Calculated properties

Compound & Symmetry & Case & Theory & Remark & Result & lab value \\
\hline
Ca2Ir3PtGe4 & P-4m2 & - & DFT (r2SCAN) & - & spectral width of the indefinite-permittivity range 0.00 eV; mean imaginary part of the interband dielectric function from 800 to 2500 nm 46 & - \\
sulfuric acid & C2/c & - & r²SCAN+rVV10 shifted to the HSE06 gap & - & static refractive index n(0) 1.54; electronic part of the relative permittivity (ε_el) 2.36; index of refraction n for 589 nm light 1.55; Δn (long-wavelength limit) 0.105; Δn at 589 nm 0.108; Abbe value 91 & - \\
Be7Cu16PbGe7SiTe32 & P1 & - & HSEsol & - & density 6.04 g/cc; energy above the convex hull of competing phases 21 meV atom⁻¹ & - \\
Hf3C2O & C2/m & - & r²SCAN+rVV10 & - & bulk modulus 236 GPa & - \\
tetragonal scheelite bismuth orthovanadate & - & - & DFT (r2SCAN) & - & average electronic part of the relative permittivity 6.457; n_avg (long-wavelength limit, mean over directions) 2.541; birefringence (n_e − n_o) -0.200 & BiVO4 (phase not stated): refractive index 2.45 (single crystal, at 670 nm, mean refractive index) \\
rock-salt hafnium monocarbide & - & - & r²SCAN+D4 & - & orientation-averaged shear modulus G 197 GPa; isotropic Young's modulus 468 GPa; Poisson's ratio (polycrystalline average) 0.185; c11 528 GPa; c12 108 GPa; c13 108 GPa & shear modulus 193 GPa (polycrystal, 298 K, C/Hf 0.967, adjusted to zero porosity), Young's modulus 420 GPa (rocksalt, 298 K), Poisson's ratio 0.18 (cubic), C11 500 GPa (B1 NaCl, 298 K), C12 114 GPa (B1 NaCl, 298 K) \\
lanthanum aluminum oxide & C2/c & - & r²SCAN shifted to the HSE06 gap & - & static refractive index n(0) 1.81; electronic part of the relative permittivity (ε_el) 3.29; index of refraction n for 589 nm light 1.84; Δn (long-wavelength limit) 0.082; Δn at 589 nm 0.086; Abbe value 48 & LaAlO3 (R-3c): refractive index 2 (at 1240 nm, spectroscopic ellipsometry); LaAlO3 (phase not stated): electronic permittivity 4 \\
GaCu3O3 & P6_3/mmc & - & DFT (r2SCAN) & - & density 6.46 g/cc; energy above the convex hull of competing phases 276 meV atom⁻¹; E_coh 4.10 eV atom⁻¹; D(E_F) 0.30 per eV per atom & - \\
Au2Pd3La & P6/mmm & - & DFT (r2SCAN) & - & number of electrons in occupied 5d states per La atom 1.9; centroid of the occupied La 5d PDOS (E_F = 0) -3.26 eV; number of electrons in occupied 4f states per La atom 0.2; centroid of the occupied La 4f PDOS (E_F = 0) -2.50 eV; number of electrons in occupied 4d states per Pd atom 9.4; centroid of the occupied Pd 4d PDOS (E_F = 0) -2.53 eV & - \\
CdCu2GeSe3S & Cm & - & r²SCAN + SOC & The undoped crystal's own electrons and holes change the coefficient by 10 μV/K or more up to 10¹⁹ per cm³ at 600 K and up to 10²⁰ at 900 K, and the second set's often at heavier doping and lower temperature too. Those values, of which some even have their sign reversed, hang on the gap, and on giving electrons and holes the same relaxation time. r2SCAN usually makes a gap too narrow. HSE06 gives these bands a gap of 0.97 eV & thermoelectric power of the undoped crystal at 300 K with density-of-states scattering -436 uV/K; thermoelectric power of the undoped crystal at 600 K with density-of-states scattering -197 uV/K; thermoelectric power of the undoped crystal at 900 K with density-of-states scattering -126 uV/K & - \\
FeAgOSe & P4/nmm & - & r²SCAN shifted to the HSE06 gap & - & static refractive index n(0) 3.44; electronic part of the relative permittivity (ε_el) 11.9; index of refraction n for 589 nm light 2.83; Δn (long-wavelength limit) 0.272; Δn at 589 nm 1.089; lowest photon energy with direct absorption coefficient α_dir ≥ 1 μm⁻¹ 1.35 eV & - \\
FeRbS2 & C2/c & at a temperature of 600 K & r²SCAN+rVV10 & - & cubic anharmonic force as a percentage of the harmonic force at classical thermal displacements 30; four-phonon percentage of the total scattering rate of heat-carrying phonons 21; percentage contribution of tunneling to thermal conductivity 14 & - \\